Computed values

Crystal & Space group & Method & Volume [Å³ per atom] & experiment \\
\hline
monoclinic As$_{2}$Mn$_{2}$Zn & P2/m & r2SCAN meta-GGA & 20.4 & As2Mn2Zn (P-3m1): volume 19.13 Å³/atom (diffraction) \\
rhombohedral InS$_{3}$Sc & R-3 & r2SCAN+rVV10 & 21.5 & - \\
tetragonal ditantalum boride & I4/mcm & GGA-PBE & 13.7 & volume 13.56 Å³/atom (diffraction) \\
rhombohedral In$_{2}$PdTe$_{3}$ & R-3m & GGA-PBEsol & 26.5 & - \\